Computed values

compound & space group & system & functional & remark & computed band gap [eV] & measured \\
\hline
CrNi2B4 & Immm & - & DFT-r2SCAN & - & 0.00 & - \\
AlLiSi$_2$C$_3$ & Cmc2$_1$ & - & DD-r²SCANH & - & 3.52 & - \\
Sr2FeO2F2 & I4/mmm & - & HSE03 & doubtful & 1.67 & - \\
ZnRaPF & P4/nmm & - & DFT-HSE06 & - & 1.11 & - \\
Ti3AlC & Pm-3m & - & HSEsol & - & 0.00 & - \\
CdSnAg$_2$Cl$_6$ & R3 & - & DFT-HSE06 & - & 3.64 & - \\
GaMoSbO6 & P42nm & - & DFT-HSE06 & - & 1.87 & - \\
CsRbPdGe2 & P-6m2 & - & HISS+SOC & - & 0.93 & - \\
Zn2SnGePAs3 & P1 & - & DFT-HSE06 & - & 1.10 & - \\
ZrHf$_2$Lu$_2$C$_2$N$_3$ & I4/mmm & - & DFT-r2SCAN & - & 0.00 & - \\
NpH$_2$Br$_6$ & Pnnm & - & r²SCAN+rVV10 & - & 1.53 & - \\
MoW$_4$Nb & Cmm2 & (010) facet, d$_{slab}$ = 13.4 Å & DFT-HSE06 & - & 0.00 & - \\
Hg$_3$BeS$_4$ & P$\bar{4}$3m & - & DFT-HSE06 & - & 1.36 & - \\
ZnSe & P6$_3$/mmc & - & DFT-HSE06 & - & 1.05 & ZnSe (cubic, F-43m): band gap 2.67 eV (300 K) \\
ordered Zr$_{0.5}$Ti$_{0.5}$O$_2$ & P2$_1$2$_1$2 & - & DFT-HSE06 & - & 4.35 & Zr0.5Ti0.5O2 (alloy, Pbcn): band gap 3.65 eV (diffuse reflectance at room temperature) \\
InGeTe$_3$ & P$\bar{3}$1m & - & DFT-HSE06 & - & 0.92 & - \\
SnO2 & Fd-3m & - & DFT-HSE06 & - & 3.69 & SnO2 (phase not stated): band gap 3.5 eV (approximate value, undoped n-type) \\
ZnV$_3$ & Pm$\bar{3}$m & with the lattice vectors of V$_3$Ag & AM05 & - & 0.00 & - \\
SnCuCl$_3$ & R3c & - & DFT-r2SCAN & - & 2.39 & - \\
thortveitite-type Mn2P2O7 & C2/m & - & HSEsol & - & 5.25 & - \\
trigonal WMoAsPBr2 & P3m1, trigonal & 1 + 1 superlattice & PBEsol+DMFT & - & 0.00 & - \\
ordered Mg$_{0.25}$Zn$_{0.75}$O & P$\bar{4}$m2 & - & DFT-HSE06 & - & 2.87 & Mg0.25Zn0.75O (alloy, wurtzite, P63mc): band gap 3.8 eV (film, 300 K, optical absorption) \\
C$_8$H$_{11}$N$_3$O$_3$S & P$\bar{1}$ & - & r²SCAN+rVV10 & - & 3.75 & - \\
TaNiF$_6$ & Fm$\bar{3}$m & - & DFT (LDA) & - & 0.00 & - \\
C$_{10}$H$_8$CdN$_6$Se$_2$ & P2$_1$/c & - & DFT-HSE06 & - & 3.59 & - \\
PdSeO$_4$ & C2/c & - & GW (G₀W₀@r²SCAN) & - & 3.48 & - \\
Ba$_3$Nb$_2$O$_{18}$P$_4$ & P$\bar{1}$ & - & DFT-r2SCAN & - & 3.71 & - \\
ordered CsGaTe$_{0.5}$S$_{1.5}$ & Cm & - & DFT-HSE06 & - & 3.38 & - \\
SnCdNaKS$_4$ & I$\bar{4}$ & - & DD-r²SCANH & - & 3.88 & - \\
Zr$_3$GeN$_2$ & P6$_3$/mmc & - & DFT-HSE06 & - & 0.00 & - \\
WTaGeSi$_3$ & P4mm & -0.8% isotropic strain within the (100) plane & DFT-HSE06 & - & 0.00 & - \\
C$_8$H$_4$Cr$_2$Se$_8$P$_2$ & Cmce & - & r²SCAN0 & - & 2.35 & - \\